DFT results

CaAgSbTe3 [P2_1/m, no. 11], substitutional Co impurity at the Sb site, Δμ at the growth limit of lowest defect ΔH_f / r²SCAN+rVV10 with HSE06 band edges (remark: further charges may be stable) / E_form (E_F at midgap): 0.88 eV
CaV2Ga4 [I4/mmm, no. 139] / DFT (PBEsol) / electronic density of states near the Fermi level (within about 0.2 eV): 0.719 states/eV per atom / G_VRH: 75.54 GPa / Hill Young's modulus E_H: 184.8 GPa / elastic stiffness coefficient c11: 185.4 GPa / elastic stiffness coefficient c12: 87.50 GPa / elastic stiffness coefficient c13: 63.47 GPa
Tl3Mn2Se4 [C2/c] / r²SCAN+rVV10 / average Tl Bader charge: 0.55 e / average Mn Bader charge: 1.07 e / average Se Bader charge: -0.95 e
MoPt3Pd3 [P6_3/m, no. 176], (0001) surface, film thickness 6.7 Å / vdW-DF3-opt2 / workfunction: 5.53 eV
Al4InNPAs3 [Cm, no. 8] / PET-MAD-S 1.6 (machine-learned potential) / formation energy from the elements: -0.60 eV/atom
MnNi3Cu4 [C2/m] / DFT (r2SCAN) / resistivity × MFP, worst axis: 16.9 ×10⁻¹⁶ Ω m²
Y2NiF8 [C2/m, no. 12] / r²SCAN+U shifted to the HSE06 gap / refractive index n for 589 nm light polarised normal to (001): 1.51 / refractive index for 589 nm light polarised parallel to the b-axis: 1.53 / n_a(589 nm): 1.56
SrMg2PtIn [I4mm, no. 107], neutral Mg-on-Pt antisite defect, 25-atom host supercell / DFT (r2SCAN) / mean radial shift ⟨Δr⟩ of the defect's first neighbours (negative if inward): 0.198 Å / max. displacement of host atoms: 0.217 Å
C15H17FN2O5 [P2_1, no. 4] / r²SCAN+rVV10 / ΔE_hull: 368 meV atom⁻¹ / cohesive energy of the solid: 4.72 eV/atom / mass density: 1.48 g cm⁻³
Mg3Zr [Pm-3m] / DFT (r2SCAN) / bare plasma frequency ω_pl: 3.33 eV / rms electron group velocity at E_F: 3.62 ×10⁵ m/s / ρ_0λ product: 18.0 ×10⁻¹⁶ Ω m²
CrRu2Ir [P4/mmm, no. 123] / DFT (r2SCAN) / atomic volume: 13.7 A^3/atom
Sc3ZrC3O [Pm-3m, no. 221] / DFT (r2SCAN) / shear elastic modulus: 139 GPa / Young's modulus: 335 GPa
CaTi2Rh3 [P4/mmm, no. 123] / DFT (r2SCAN) / magnitude of the Ti quadrupole coupling constant: 1.96 MHz / highest Ti NQR frequency: 0.419 MHz
BiAlCl6 [R-3, no. 148] / r²SCAN+D3(BJ) / theoretical lowest direct bandgap: 3.836 eV
Cs2Rb2OI2 [I4/mmm, no. 139] / r²SCAN+rVV10 / principal EFG component V_zz at the Cs site: -13.2 ×10²¹ V/m² / η_Q(Cs): 0.00 / magnitude of the Cs quadrupole coupling constant: 1.09 MHz / highest Cs NQR frequency: 0.235 MHz / principal EFG component V_zz at the Rb site: -15.9 ×10²¹ V/m² / η_Q(Rb): 0.17
A-site-ordered perovskite HoCu3Mn4O12 / r²SCAN+U / η_Q(Mn): 0.00 / magnitude of the Mn quadrupole coupling constant: 10.7 MHz / highest Mn NQR frequency: 3.22 MHz / principal EFG component V_zz at the O site: -7.88 ×10²¹ V/m² / η_Q(O): 0.88 / magnitude of the O quadrupole coupling constant: 4.88 MHz
CdPuO4 [Cmmm] / DFT (r2SCAN) / ΔE_hull: 0.0 meV atom⁻¹ / cohesive energy of the solid: 4.83 eV/atom / mass density: 8.34 g cm⁻³ / energy of formation including the spin-orbit interaction: -2.292 eV/atom
Cs4U3Si4O17 [Cm, no. 8] / r²SCAN+U / net magnetization: 0.14 μB per atom
Ti3NbCN3 [R3m, no. 160] / DFT (PBEsol) / resistivity ρ at 300 K: 21.6 μΩ cm
MgPd4In [Cmmm, no. 65] / DFT (r2SCAN) / bulk elastic modulus: 139 GPa
TlPbVBr6 [P312, no. 149] / hybrid DFT (HSE06) / theoretical direct gap E_g^dir: 2.11 eV / theoretical band gap including spin-orbit coupling: 1.98 eV
CsNpAgS3 [Cmcm, no. 63] / PET-OMat-S (machine-learned potential) / atomic volume: 28.2 A^3/atom [experiment: volume = 26.86 Å³/atom (100 K, diffraction)]
Sr2InOsO6 [P21/c], at 300 K / DFT (r2SCAN) / cubic anharmonic force as a percentage of the harmonic force at classical thermal displacements: 16 / percentage share of four-phonon interactions in the scattering of heat-conducting phonons: 9 / tunnelling contribution as a percentage of thermal conductivity: 11
Ni6Ga4AlIn [I4/mmm, no. 139] / DFT (r2SCAN) / mass density: 8.587 g cm⁻³ / mean distance to the closest neighbouring atom: 2.491 Å / lattice constant a: 4.126 Å / lattice parameter c: 17.56 Å / mean bond length at the Al site for 8-fold coordination: 2.630 Å / mean bond length at the In site for 8-fold coordination: 2.630 Å
GeO2 [Cm, no. 8] / hybrid DFT (HSE06) / theoretical direct gap E_g^dir: 3.08 eV [experiment: GeO2 (rutile, P42/mnm): optical gap = 5.35 eV (direct-allowed transition)]
ZnTi(SO4)3 [R3c, no. 161] / DFT (r2SCAN) / valence-band hole effective mass within the ab plane: 46 m_0 / hole effective mass along the c axis: 12 m_0
C13H9ClO4 [P21] / r²SCAN+rVV10 / m_e* (4° from [100]): 1.4 m_0 / effective mass of electrons along the crystallographic b axis: 5.3 m_0 / electron effective mass at 4° from the normal to the ab plane: 5.3 m_0
Y4SnAsTe2 [P2/m, no. 10] / r²SCAN+rVV10 / tellurium 5p density of states at the Fermi energy per eV per tellurium atom: 0.058
HgInPSe [R3m, no. 160] / r²SCAN+rVV10 / 5d-projected electron count per Hg site in the occupied bands: 9.9 / mean energy of the filled mercury 5d states measured from the valence band edge: -6.74 eV / 5s-projected electron count per In site in the occupied bands: 1.0 / mean energy of the filled indium 5s states measured from the valence band edge: -6.21 eV / 5p-projected electron count per In site in the occupied bands: 1.6 / 3p-projected electron count per P site in the occupied bands: 3.9
CaAg2P2 [I4/mmm, no. 139] / DFT (r2SCAN) / density of states at the Fermi level: 0.38 per eV per atom
Cu2Mn3TiS8 [R-3m] / DFT (r2SCAN) / bulk elastic modulus: 88 GPa
RuPd3As2 [Ibam] / DFT (r2SCAN) / 4d-projected electron count per Ru site in the occupied bands: 7.3 / centroid of the occupied Ru 4d PDOS (E_F = 0): -2.76 eV / 4d-projected electron count per Pd site in the occupied bands: 9.2 / centroid of the occupied Pd 4d PDOS (E_F = 0): -3.02 eV / 4s-projected electron count per As site in the occupied bands: 1.6 / centroid of the occupied As 4s PDOS (E_F = 0): -12.14 eV